Calculated properties

Compound	Space group	Case	Method	Result	experiment
tetragonal Al2BAs3	I-4m2, #119	-	RPBE	calculated band gap 0.8 eV	-
hexagonal diamond Si	P63/mmc	-	PBE	calculated band gap 0.7 eV	band gap = 1.2 eV (4-layer polytype, optical transmission)
NaCuCO3	P21/m	gap: HSE06, wavelength: 589, thickness: 500	r2SCAN with independent particles and HSE06's gap, at long wavelengths	independent-particle refractive index in the long-wavelength limit 1.84; zero-frequency birefringence at the independent-particle level 0.284	-
rhombohedral Ba2Cu2S	R-3m, #166	-	r²SCAN	mass density 5.13 g/cm3; formation energy ΔEcp relative to the most competing phases 83 meV atom⁻¹; cohesive energy of the solid 3.87 eV/atom; DOS at the Fermi level 0.37 per eV per atom	-
Pb2MgSe3	Imm2	-	rev-vdW-DF2	volume 27 Å³/atom	-
trigonal Mg4Cd2In2Te	P-3m1, #164	-	r²SCAN	magnetization M 0.0 μ_B/atom	-
InS	Pnnm	-	r²SCAN	mass density 4.91 g/cm3; formation energy ΔEcp relative to the most competing phases -37 meV atom⁻¹; cohesive energy of the solid 3.38 eV/atom	density = 5.2 g/cm³ (orthorhombic, 298 K)
orthorhombic IrAsS	Pca2_1, #29	-	r²SCAN	magnetization M 0.0 μ_B/atom	-
tetragonal Na2Au	I4/mcm, #140	-	r²SCAN	mass density 5.39 g/cm3; formation energy ΔEcp relative to the most competing phases -13 meV atom⁻¹; cohesive energy of the solid 2.14 eV/atom; DOS at the Fermi level 0.29 per eV per atom	-
trigonal ordered Si0.5Ge0.5	P3m1, #156	(11-20)-oriented surface, 6.0-Å-thick slab passivated with hydrogen	RPBE	CBM depth below vacuum 3.0 eV	-
hexagonal TaMoN2	P-6, #174	-	r²SCAN	N(E) within ~0.4 eV of EF 0.496 states/eV per atom	-
cubic ordered Ta0.25Nb0.75	Pm-3n, #223	-	r²SCAN	compression modulus 179 GPa	-